r²SCAN gives orthorhombic Sc6MgNi2 [Immm] a formation energy of -0.21 eV atom⁻¹. PET-OMAD-S (machine-learned potential) gives tetragonal ordered K0.5Rb0.5MgSb [P4mm] a volume of 32.1 Å3/atom. r²SCAN predicts that YGeS [I4/mmm] has a Drude plasma frequency of 5.46 eV, a v_F,rms of 8.78 ×10⁵ m/s, a figure of merit ρ_0λ of 17.2 ×10⁻¹⁶ Ω m², a ħω_p,min of 1.15 eV, a maximum Drude plasma frequency of 6.64 eV and a figure of merit ρλ along the optimal transport axis of 11.9 ×10⁻¹⁶ Ω m². r²SCAN gives trigonal Ra2BaO3 [P-3m1] an incompressibility of 70 GPa. r2SCAN with spin–orbit coupling predicts that tetragonal Ba3Y2O6 [I4/mmm] has a r2SCAN gap with SOC of 3.00 eV. r²SCAN predicts that monoclinic ordered VW2.5Mo2.5 [C2/m] has an elastic stiffness C44 of 157 GPa, an elastic stiffness C55 of 124 GPa, an elastic stiffness C66 of 115 GPa, an elastic stiffness C15 of -26.8 GPa, an elastic stiffness C25 of 15.0 GPa and an elastic stiffness C35 of 11.1 GPa. r2SCAN with spin–orbit coupling gives trigonal CsAu3Se2 [P-3m1] an intrinsic electrical conductivity in the a direction divided by the relaxation time at 900 K of 0.00011 ×10¹⁸ per Ω m s and a ratio of c-axis electrical conductivity to relaxation time at 900 K without doping of 7e-05 ×10¹⁸ per Ω m s. revPBE+D3 gives trigonal LiCAF (LiCaAlF6) [P-31c] a volume of 12.0 Å3/atom. Experiment gives LiCaAlF6 (P-31c) a volume of 11.63 Å³/atom (diffraction).